Compound  Space group  Case  measured  Method  Remark  Result
tetragonal Ni₉Sn₂Te  P4/mmm  -  -  r2SCAN meta-GGA  -  nearest neighbours (Ni–Ni) 2.60 Å; nearest neighbours (Ni–Sn) 2.60 Å; nearest neighbours (Ni–Te) 2.61 Å
cubic Zr₂₆MoO₅₄  Fm-3m  -  -  r2SCAN meta-GGA  the magnetic order is undecided  largest atomic moment 1.27 μB; magnetisation 0.03 T
trigonal SrYAu₂Zn₂  P-3m1  -  -  r2SCAN meta-GGA  -  bulk modulus 65 GPa
orthorhombic CoNiPt₂  Cmmm  -  -  r2SCAN meta-GGA  -  states at the Fermi level per eV per atom of its element (Co 3d) 0.67; states at the Fermi level per eV per atom of its element (Ni 3d) 1.00; states at the Fermi level per eV per atom of its element (Pt 5d) 0.40
CaMg2  Fd-3m  -  CaMg2 (P63/mmc): formation enthalpy = -39.4 kJ/mol (by acid solution calorimetry)  r2SCAN meta-GGA  -  energy of formation -0.13 eV/atom
Ca6CuGa5  Cmmm  -  -  r2SCAN meta-GGA  -  states at the Fermi level 0.56 per eV per atom
monoclinic AgS₂  C2/m  evaluated at temperature T = 600 K  -  r2SCAN+rVV10  -  lattice thermal conductivity 1.5 W/(m K); isotopically pure lattice thermal conductivity 1.5 W/(m K); lattice thermal conductivity in 100 nm grains 1.3 W/(m K); lattice thermal diffusivity 0.76 mm²/s; isochoric heat capacity 1.93 MJ/(m³ K); heat capacity weighted anharmonic linewidth percent of frequency 6.5
tetragonal Ba₃Sn₂(110) slab  P4/mbm  -  -  r2SCAN+rVV10  -  work function 2.33 eV
orthorhombic TiZn₆Al  Cmmm  -  -  r2SCAN meta-GGA  -  width of hyperbolic range 0.00 eV; mean interband ε2 from 800 to 2500 nm 45
Ti4SnC3  P63/mmc  -  -  r2SCAN meta-GGA  -  permittivity at 633 nm (ε1) 5.1; permittivity at 633 nm (ε2) 25
CaMg₂Sb₂(10-11) with a VP(10-10) overlayer  -  -  -  r2SCAN+rVV10  this method failed a lab check: work of separation  work of separation 0.71 J/m²
rhombohedral NaLiCa₂Cl₆  R3  -  -  r2SCAN+rVV10  -  energy of formation -2.52 eV/atom
m-ZrO₂  -  -  -  revTPSS  -  elastic constant C33 218 GPa; elastic constant C44 89.7 GPa; elastic constant C66 130 GPa
orthorhombic SrMgIn  Pnma  -  -  r2SCAN meta-GGA  -  energy of formation -0.42 eV/atom
LaYMg14  P-6m2  -  -  r2SCAN meta-GGA  -  reflectance (450 nm) 73 %; reflectance (550 nm) 77 %; reflectance (633 nm) 78 %; reflectance (650 nm) 79 %
ZnBeSe2  P3m1  at 600 K  -  r2SCAN meta-GGA  -  median free path (heat carriers) 48 nm; median speed (heat carriers) 2.5 km/s; median lifetime (heat carriers) 17 ps